Computed values

According to r2SCAN, AgHf2Mo (P4/mmm) has a Re(ε) at 633 nm of 1.1 and an imaginary part of the dielectric constant at a wavelength of 633 nm of 17.
At the r²SCAN+rVV10 level, NaRbS3Si (P-1) shows an average electron effective mass of 1.40 m_e.
At the r2SCAN level, chalcopyrite GaAs0.5P0.5 (at a temperature of 600 K) shows a size of cubic forces relative to harmonic forces in per cent for classical thermal motion of 23, a percent of heat-carrying phonon scattering due to four-phonon processes of 16 and a percent of lattice heat conduction due to interband phonon tunneling of 1.
At the HSE06 level, gillespite I (BaFeO10Si4) shows a cell volume per atom of 14.5 Å³/atom. In the lab, it shows a volume of 14.19 Å³/atom (diffraction).